HSE06 predicts that orthorhombic SrCrN₃ (Cmcm, No. 63) has a calculated band gap of 0.00 eV. In experiments on CdTe (F-43m), the band gap is 1.56 eV (bulk). LDA+SOC gives hexagonal CdTe (P6₃/mmc, No. 194) a calculated band gap of 0.00 eV. Measurements on Ar (Fm-3m) find an optical gap of 12.06 eV (n=1 exciton in vacuum-ultraviolet absorption). HSE06+D3 gives fcc Ar (Fm-3m, No. 225) a calculated band gap of 10.16 eV. r2SCAN+rVV10 gives orthorhombic Ni₃AgCu₂Al₂ (Pmmm, No. 47) (on the lattice of Pt3AgCu2Al2) a calculated band gap of 0.00 eV. r2SCAN+D4 gives Zr2N3H2 (R-3m) a calculated band gap of 0.00 eV. HSE06 gives rhombohedral CsRb₃CaCr₃Br₆Cl₆ (R-3, No. 148) a calculated band gap of 2.13 eV. Measurements on unstrained ZnS (2H, P63mc) find a band gap of 3.91 eV (2 K, gap at Gamma). PBEsol gives hexagonal ZnS (+2.25% shear strain between [1-100] and [0001]) a calculated band gap of 2.13 eV. HSE06 predicts that monoclinic NiCr(PO₄)₂ (P2₁/m, No. 11) has a calculated band gap of 1.69 eV. WC predicts that tetragonal CsPdC₂N₂Br (I4/mmm, No. 139) has a calculated band gap of 1.33 eV. HSE06 gives rhombohedral Mo₂O₃ (R-3c, No. 167) a calculated band gap of 0.00 eV. r2SCAN gives monoclinic La₆O₅N (C2/m, No. 12) a calculated band gap of 0.00 eV. HSE06 gives monoclinic SrSnSe₂ (P2₁/c, No. 14) a calculated band gap of 1.47 eV. HSE06 gives CuSi2P3 (Cmc21) a calculated band gap of 1.38 eV. r2SCAN gives In3S4 (Fd-3m) a calculated band gap of 0.00 eV. DD-RSH-CAM with spin-orbit coupling predicts that cubic CuInAl₄S₈ (F-43m, No. 216) has a calculated band gap of 2.44 eV. HSE06 predicts that monoclinic Li₂Y₂US₆ (C2/m, No. 12) has a calculated band gap of 2.73 eV. HSE06 gives cubic AgNiCo₄S₈ (F-43m, No. 216) a calculated band gap of 0.00 eV. SCAN+rVV10 gives CaF2-type CrO₂ a calculated band gap of 0.59 eV. In experiments on Sn2P2Se6 (P21/c), the band gap is 1.73 eV (single crystal). HSE06 gives monoclinic Sn₂P₂Se₆ (P2₁/c, No. 14) (on the r2SCAN+rVV10 structure) a calculated band gap of 1.73 eV. In experiments on CuGaSe2 (I-42d), the band gap is 1.68 eV (bulk). PBE+D3 gives chalcopyrite CuGaSe₂ a calculated band gap of 0.16 eV. HSE06 predicts that CdNiF4 (Cmmm) has a calculated band gap of 4.80 eV. HSE06 gives BaPt2P2 (I4/mmm) a calculated band gap of 0.00 eV. HSE06 predicts that TaIrPtAl (R3m) (remark: doubtful: it relaxed to a cell whose proportions differ from the given one's by over 8%) has a calculated band gap of 0.00 eV. HSE06 predicts that orthorhombic LiBiNpS₄ (Imma, No. 74) has a calculated band gap of 1.75 eV.